DFT results

Formula	Space group	System	Theory	Result	experiment
alpha-manganese monoselenide (MnSe)	Fm-3m, #225	-	DFT (r2SCAN)	phonon entropy at 50 K 9.4 J/(mol K); phonon entropy at 100 K 29.8 J/(mol K); phonon entropy at 200 K 59.6 J/(mol K); phonon entropy at 298 K 78.4 J/(mol K); phonon entropy at 600 K 112.6 J/(mol K); phonon entropy at 1000 K 138.0 J/(mol K)	standard entropy 90.8 J/(mol K) (α, 298.15 K)
manganese monogermanide (MnGe)	P6/mmm, #191	-	DFT (r2SCAN)	energy above the convex hull 56 meV atom⁻¹; cohesive energy of the solid 3.65 eV per atom; DOS at EF 0.30 per eV per atom; band-structure Sommerfeld coefficient γ_band 1.44 mJ/(mol K²); mass per unit volume 6.96 g cm⁻³	MnGe (P213): Sommerfeld coefficient 16 mJ/(mol K²)
cubic potassium metatantalate (KTaO3)	-	-	PBEsol, harmonic, at constant volume	constant-volume heat capacity at 298 K (PBEsol, harmonic approximation) 101.0 J/(mol K)	heat capacity 100 J/(mol K) (powder, 303.15 K, differential scanning calorimetry)
Mg-In-Al compound Mg8InAl2	Imm2, #44	-	DFT (r2SCAN)	energy above the convex hull 52 meV atom⁻¹; cohesive energy of the solid 2.11 eV per atom; DOS at EF 0.36 per eV per atom; band-structure Sommerfeld coefficient γ_band 9.3 mJ/(mol K²); mass per unit volume 2.52 g cm⁻³	-
Ba2N	R-3m	-	r2SCAN+rVV10	heat capacity Cv at 50 K 34.8 J/(mol K); heat capacity Cv at 100 K 54.9 J/(mol K); heat capacity Cv at 200 K 67.8 J/(mol K); heat capacity Cv at 298 K 71.4 J/(mol K); heat capacity Cv at 600 K 73.8 J/(mol K); heat capacity Cv at 1000 K 74.4 J/(mol K)	-
terbium chromate(V) (TbCrO4)	I4_122, #98	-	r2SCAN+U	heat capacity Cv at 50 K 19.2 J/(mol K); heat capacity Cv at 100 K 52.8 J/(mol K); heat capacity Cv at 200 K 92.4 J/(mol K); heat capacity Cv at 298 K 112.8 J/(mol K); heat capacity Cv at 600 K 136.8 J/(mol K); heat capacity Cv at 1000 K 144.6 J/(mol K)	-
Zr-Ti-Ga compound ZrTiGa2	Pmmm, #47	-	DFT (r2SCAN)	energy above the convex hull 92 meV atom⁻¹; cohesive energy of the solid 4.55 eV per atom; DOS at EF 0.58 per eV per atom; band-structure Sommerfeld coefficient γ_band 5.48 mJ/(mol K²); mass per unit volume 6.75 g cm⁻³	-
FeSb2Se4	C2/m, #12	-	r2SCAN+rVV10	heat capacity Cv at 50 K 77.0 J/(mol K); heat capacity Cv at 100 K 133.7 J/(mol K); heat capacity Cv at 200 K 162.4 J/(mol K); heat capacity Cv at 298 K 168.7 J/(mol K); heat capacity Cv at 600 K 172.9 J/(mol K); heat capacity Cv at 1000 K 174.3 J/(mol K)	-
AlGeSe3	P-31m, #162	-	r2SCAN+rVV10	phonon entropy at 50 K 17.5 J/(mol K); phonon entropy at 100 K 55.5 J/(mol K); phonon entropy at 200 K 119.5 J/(mol K); phonon entropy at 298 K 164.0 J/(mol K); phonon entropy at 600 K 247.5 J/(mol K); phonon entropy at 1000 K 310.5 J/(mol K)	-
RbSrGe2	Cmcm	-	DFT (r2SCAN)	energy above the convex hull 41 meV atom⁻¹; cohesive energy of the solid 3.03 eV per atom; DOS at EF 0.23 per eV per atom; band-structure Sommerfeld coefficient γ_band 2.16 mJ/(mol K²); mass per unit volume 3.96 g cm⁻³	-
BaMg4Ag2	P42/mnm	-	DFT (r2SCAN)	energy above the convex hull 0.0 meV atom⁻¹; cohesive energy of the solid 2.28 eV per atom; DOS at EF 0.51 per eV per atom; band-structure Sommerfeld coefficient γ_band 8.47 mJ/(mol K²); mass per unit volume 4.29 g cm⁻³	-
Sc2Ni3Sn2	Cm	-	PBEsol+DMFT	Sommerfeld coefficient γ 17.444 mJ/(mol K²)	-
CoCu8	I4/mmm	(101) surface, 9.7 Å film	PBEsol+DMFT	Sommerfeld coefficient γ 33.210 mJ/(mol K²)	-
Mn-Ru compound Mn24Ru5	C2, #5	-	DFT (r2SCAN)	energy above the convex hull 80 meV atom⁻¹; cohesive energy of the solid 3.78 eV per atom; DOS at EF 0.57 per eV per atom; band-structure Sommerfeld coefficient γ_band 38.9 mJ/(mol K²); mass per unit volume 7.63 g cm⁻³	-
Ga2NAs	R3m, #160	-	DFT (r2SCAN)	entropy (298.15 K) 104.44 J/(mol K)	-
TaNbWMo	F-43m	-	PBEsol+DMFT	Sommerfeld coefficient γ 5.288 mJ/(mol K²)	-
CoIn6	P4/mmm	-	PBEsol+DMFT	Sommerfeld coefficient γ 13.440 mJ/(mol K²)	-
RhSbO4	I4_1md, #109	-	r2SCAN, harmonic	band-edge frequency ratio f_upper/f_lower of the first phononic bandgap calculated with r2SCAN (1 if no gap exists) 1.47; E_ZPE (r2SCAN) 76.1 meV atom⁻¹; DFT (r2SCAN) vibrational entropy at T = 298 K 98.4 J/(mol K)	-
Ti3Cu2Ga	P4/mmm	-	DFT (r2SCAN)	energy above the convex hull 72 meV atom⁻¹; cohesive energy of the solid 4.34 eV per atom; DOS at EF 0.60 per eV per atom; band-structure Sommerfeld coefficient γ_band 8.46 mJ/(mol K²); mass per unit volume 6.41 g cm⁻³	-
La-Mg-Ir compound La4MgIr	F-43m, #216	-	DFT (r2SCAN)	energy above the convex hull 0.0 meV atom⁻¹; cohesive energy of the solid 4.52 eV per atom; DOS at EF 0.82 per eV per atom; band-structure Sommerfeld coefficient γ_band 11.64 mJ/(mol K²); mass per unit volume 6.85 g cm⁻³; spin-orbit-corrected formation energy per atom -0.420 eV per atom	-
Ru-Cu-Al compound RuCuAl6	Fm-3m, #225	-	DFT (r2SCAN)	min. optical phonon freq. at Γ (imag. as negative) 113.0 1/cm; direction-averaged CLTE at 300 K 15.80 ×10⁻⁶ K⁻¹; heat-capacity-weighted average of the mode Grüneisen parameters at 300 K 2.410; heat capacity at 300 K under constant pressure 187.36 J/(mol K); entropy (298.15 K) 218.64 J/(mol K)	-
VMo5Al2	P-4m2	-	DFT (r2SCAN)	energy above the convex hull 0.0 meV atom⁻¹; cohesive energy of the solid 5.27 eV per atom; DOS at EF 0.30 per eV per atom; band-structure Sommerfeld coefficient γ_band 5.68 mJ/(mol K²); mass per unit volume 8.16 g cm⁻³	-
W3NbSi8	P4/mmm	-	PBEsol+DMFT	Sommerfeld coefficient γ 5.05 mJ/(mol K²)	-
Ni6Co8AlRu	I4/mmm	-	PBEsol+DMFT	Sommerfeld coefficient γ 204.6 mJ/(mol K²)	-